{"compound": "SrNi₂Sb₂", "space_group": "I4/mmm", "system": "(103) surface, Ni-terminated, with Sb beneath", "method": "r²SCAN", "outward relaxation of surface Ni atoms relative to the slab center [Å]": -0.59}
{"compound": "Sr₂YAg₅S₆", "space_group": "C2/m", "system": "N substitutional on S (N_{S}), on the 4i (0.13, 0, 0.45) site", "method": "DD-RSH-CAM", "remark": "further charges may be stable", "transition level ε(+/−) measured from the VBM [eV]": 0.62, "transition level ε(+/−) measured down from the CBM [eV]": 2.14}
{"compound": "SrSmAlO₄", "space_group": "I4mm", "method": "r2SCAN shifted to the HSE06 gap", "index of refraction at 589 nm for light polarized perpendicular to the c-axis": 1.94, "RI at 589 nm (along c)": 1.97}
{"compound": "NaLi₂BO₃", "space_group": "P2₁/c", "method": "r²SCAN", "Pugh's ratio B/G": 1.80, "longitudinal sound velocity [km s⁻¹]": 7.16, "shear wave velocity [km s⁻¹]": 4.04, "average sound speed v_avg [km s⁻¹]": 4.50, "θD [K]": 629, "minimum lattice thermal conductivity κ_min [W/(m K)]": 1.9}
{"compound": "TiSn₂", "space_group": "Fddd", "method": "anisotropic Eliashberg theory in r2SCAN", "Tc (anisotropic Eliashberg, r2SCAN) [K]": 3.7}
{"compound": "barium stannate (100) [Pm3̄m] covered by Ni₃Sn₄ (001) [C2/m]", "method": "r2SCAN+rVV10", "remark": "this method failed a lab check: work of separation", "W_sep [J/m2]": 1.52}
{"compound": "titanium aluminide/H-terminated diamond (110)", "method": "r2SCAN with HSE06 band edges", "remark": "this method failed its lab check", "barrier height ΦBn [eV]": 4.89, "barrier height ΦBp [eV]": 0.41}
{"compound": "CdZnSb₂", "space_group": "P2₁/c", "method": "phonons at Γ and the response to a field (r2SCAN)", "total (electronic + ionic) dielectric constant passed to AMSET": 30.0, "effective POP energy [meV]": 12}
{"compound": "Fe₅Co₄Ge", "space_group": "C2/m", "method": "r²SCAN", "remark": "metallic, and in good metals electrons carry most of the heat", "Pugh's ratio B/G": 1.70, "longitudinal sound velocity [km s⁻¹]": 6.25, "shear wave velocity [km s⁻¹]": 3.59, "average sound speed v_avg [km s⁻¹]": 3.99, "θD [K]": 526, "minimum lattice thermal conductivity κ_min [W/(m K)]": 1.5}
{"compound": "RbF2", "space_group": "I4/mmm", "method": "GGA-PBEsol", "lowest optical phonon frequency at Γ (imaginary shown as negative) [cm-1]": 90.24}
{"compound": "BaFI", "space_group": "P-6m2", "experimental value": "BaFI (P4/nmm): volume = 28.74 Å³/atom (diffraction)", "method": "r²SCAN", "volume per atom [Å^3/atom]": 30.3}
{"compound": "high-pressure δ-V₂O₅", "experimental value": "V2O5 (Pmmn): static permittivity = 13.84", "method": "r²SCAN", "static relative permittivity": 92.3}
{"compound": "SrMg3Ge2", "space_group": "Pn-3m", "method": "r²SCAN", "conduction-band effective mass [m_e]": 0.19}
{"compound": "Pt₄SSe₇", "space_group": "P3m1", "method": "rVV10", "DOS near EF (about ±0.4 eV) [states/eV per atom]": 0.282, "Hill shear modulus [GPa]": 31.80, "VRH-averaged elastic modulus E [GPa]": 79.79, "c11 [GPa]": 162.8, "c12 [GPa]": 53.82, "c13 [GPa]": 34.30}
{"compound": "Sc₆O", "space_group": "P3̄1m", "system": "external pressure of 1.5 GPa", "method": "MACE-MPA-0 (machine-learned potential)", "lowest optical phonon frequency at Γ (imaginary shown as negative) [cm-1]": 146.3}
{"compound": "CsCdAsSe₃", "space_group": "P2₁/c", "system": "Cd-on-Cs antisite defect (Cd_{Cs}), defect formation energy minimized over growth conditions", "method": "r2SCAN+rVV10 with HSE06 band edges", "formation energy with the Fermi level at midgap [eV]": 1.97}